Computed values

- CaH$_2$ (P4$_2$/mnm): r²SCAN heat of formation -0.55 eV per atom [measured: CaH2 (Pnma): formation enthalpy = -186.2 kJ/mol, or -0.6433 eV/atom (298 K)]
- NiIn$_4$ (Pm$\bar{3}$m): LDA (remark: doubtful: it includes the strain energy of another functional's geometry) heat of formation 0.01 eV per atom
- In$_2$AlGaTe$_3$Se (Cm): PBEsol heat of formation -0.34 eV per atom
- ZrRhCuSi$_2$ (I$\bar{4}$m2): LDA (remark: doubtful: it includes the strain energy of another functional's geometry) heat of formation -0.80 eV per atom
- La2CoFeO6 (R-3): r2SCAN+U heat of formation -2.71 eV per atom
- TiPtPd$_2$ (Cmcm): LDA (remark: doubtful: it includes the strain energy of another functional's geometry) heat of formation -0.77 eV per atom
- ilmenite-type CuVO$_3$ (R$\bar{3}$): r2SCAN+U heat of formation -1.80 eV per atom
- Pb$_3$ZnSeTe$_3$ (Amm2): PET-OMAD-S (machine-learned potential) heat of formation -0.34 eV per atom
- BaSnO$_2$ (P2$_1$/c): r²SCAN heat of formation -2.20 eV per atom
- cotunnite-type PbBr$_2$: RPBE heat of formation -0.97 eV per atom [measured: formation enthalpy = -278.7 kJ/mol, or -0.9628 eV/atom (standard enthalpy quoted from a thermochemical table)]
- Mo$_3$GeSi$_5$ (Imm2): HSE06 (remark: doubtful: it includes the strain energy of another functional's geometry) heat of formation -0.48 eV per atom
- RhSi$_2$ (Cmce): r²SCAN heat of formation -0.49 eV per atom
- YCo2Ge2 (P4/nmm): r²SCAN heat of formation -0.48 eV per atom
- IrSb (P6$_3$mc): r2SCAN+SOC heat of formation 0.20 eV per atom
- ScIn$_2$AlN$_4$ (P4/mmm): RPA@r2SCAN heat of formation -0.64 eV per atom
- Y2Cr2S5 (P-1): r2SCAN+rVV10 heat of formation -1.71 eV per atom
- BaCuZn$_3$ (Cmcm): r²SCAN heat of formation -0.13 eV per atom
- Hf2Zr5InC6Sb (P3m1): r²SCAN heat of formation -0.90 eV per atom
- Cs$_4$Zn$_2$PbGe (Amm2): r²SCAN heat of formation -0.21 eV per atom
- InI (Cmcm): PBE0 heat of formation -0.55 eV per atom [measured: formation enthalpy = -116 kJ/mol (298 K)]
- PdHfF$_6$ (Fm$\bar{3}$m): r²SCAN heat of formation -3.03 eV per atom
- Sc4O5 (I4/m): r²SCAN heat of formation -3.48 eV per atom
- SrZn$_5$ (Cmcm): r²SCAN heat of formation -0.26 eV per atom
- NbI5 (P-1): SCAN heat of formation -0.48 eV per atom [measured: NbI5 (phase not stated): formation enthalpy = -270.7 kJ/mol (298 K)]